DFT results

r2SCAN+rVV10 gives C2/m TaAs2(20-1) on a P21/c Pb2O3(10-1) substrate (remark: this method failed a lab check: work of separation) an interfacial work of separation of 2.05 J/m2. r2SCAN+U gives Cs2Li2FeO4 (P-1) a NN Fe–O separation of 1.75 Å, a NN Li–O separation of 1.93 Å and a NN Cs–O separation of 2.87 Å. r2SCAN+SOC gives SrSnF6 (Fm-3m) an average volume per atom of 21.0 Å³ per atom. r2SCAN gives AgCu3 (C2/m) a second-order elastic constant C44 of 71.6 GPa, a second-order elastic constant C55 of 39.7 GPa, a second-order elastic constant C66 of 65.6 GPa, a second-order elastic constant C15 of -22.3 GPa, a second-order elastic constant C25 of 0.1 GPa and a second-order elastic constant C35 of 20.5 GPa. HSE06 predicts that Ir3LaSi7(0001) surface (R-3c) (terminated by half a layer of La, with 3 Si beneath, from the bulk band edges) has a surface IP of 4.01 eV. r2SCAN predicts that EuLi2SiO4 (P3121) has an average volume per atom of 11.2 Å³ per atom. r2SCAN with HSE06 band edges predicts that a Mg vacancy (VMg) in ordered Mg0.8Hg0.2S (R3m) (Wyck. 3a, frac. coords. 0 0 0) has an unpaired-spin count for q = +2 of 0.00, an unpaired-spin count for q = -1 of 1 and an unpaired-spin count for q = -2 of 0.00. r2SCAN predicts that CuGd2RbS4 (Cmcm) has an average volume per atom of 24.0 Å³ per atom. In experiments on CuGd2RbS4 (Cmcm), the volume is 23.69 Å³/atom (153 K, diffraction). r2SCAN gives Ca2BN (C2/m) a shear modulus G of 26 GPa and an E of 65 GPa. r2SCAN gives Al2NiSc3 (P4/mmm) a Sc-3d N(E_F) per eV per Sc atom of 0.46, a Ni-3d N(E_F) per eV per Ni atom of 0.51 and an Al-3p N(E_F) per eV per Al atom of 0.21. optPBE-vdW predicts that AlGaRh2Hf2 (P-6m2) has a computed band-gap energy of 0.00 eV. r2SCAN gives LiY(CO3)2 (C2/c) an a-axis hole effective mass of 1.5 m_e, a hole effective mass along b of 4.9 m_e and an out-of-plane hole effective mass (⊥ ab) of 5.4 m_e. PBEsol predicts that Al2Ga2B3P7 (I-4m2) has an average volume per atom of 16.2 Å³ per atom. r2SCAN predicts that ordered BaGa3.5Al0.5 (P-4m2) has an unscreened plasma frequency of 3.59 eV, a √⟨v_F²⟩ of 7.11 ×10⁵ m/s, a product of resistivity and mean free path of 29.6 ×10⁻¹⁶ Ω m², a plasma frequency along the direction where it is lowest of 2.35 eV, a maximum plasma frequency of 4.06 eV and a ρ_0λ along the best axis of 24.0 ×10⁻¹⁶ Ω m². r2SCAN+U+rVV10 gives CrP5O15 (Pc) a first-order pressure coefficient of the electronic gap of -118 meV/GPa, a computed band gap volume deformation potential of 1.18 eV, a computed dE_g^dir/d ln V of 1.09 eV, a d ln μ/d ln V of the magnetic moment μ of 0.25 and a bulk modulus (K) of 10.0 GPa. PBEsol gives Co6NbTi5 (Immm) an average volume per atom of 12.7 Å³ per atom. r2SCAN gives Co9PrSi4 (I4/mcm) an electric field gradient V_zz at Si of -1.87 ×10²¹ V/m² and an electric field gradient asymmetry η at the silicon nucleus of 0.47. r2SCAN predicts that Rh2GeSi (Pmn21) has a reflectance at 450 nm of 50 %, a reflectance at 550 nm of 49 %, a reflectance at 633 nm of 46 % and a reflectance at 650 nm of 45 %. PBEsol gives Rb2Cs2Br3I (Cmmm) an enthalpy of formation of -1.82 eV/atom. r2SCAN predicts that Al5Rh2Hf (I4/mmm) has a 5d orbital population per Hf atom (occupied states) of 3.5, an E_F-referenced center of mass of the occupied Hf 5d partial DOS of -2.28 eV, a 4d orbital population per Rh atom (occupied states) of 8.5, an E_F-referenced center of mass of the occupied Rh 4d partial DOS of -3.21 eV, a 3p orbital population per Al atom (occupied states) of 2.1 and an E_F-referenced center of mass of the occupied Al 3p partial DOS of -3.89 eV. HSE06 gives Al2HgSeTe3 (P1) a lowest Γ-point phonon frequency excluding acoustic modes (imaginary reported as negative) of 40.10 cm-1. r2SCAN gives Al4Ir2NiCa (R-3m) a density of states at the Fermi level of 0.36 per eV per atom. r2SCAN predicts that Ba2GaGe3 (Fmmm) has a reflectance at 450 nm of 40 %, a reflectance at 550 nm of 42 %, a reflectance at 633 nm of 34 % and a reflectance at 650 nm of 33 %. r2SCAN+rVV10 with HSE06 band edges gives R-3m RbTmO2(0001) with a F-43m CdS(110) overlayer (remark: 4f levels left out) a valence-band edge of the film above that of the substrate of -1.51 eV and a conduction-band edge of the film above that of the substrate of -4.52 eV.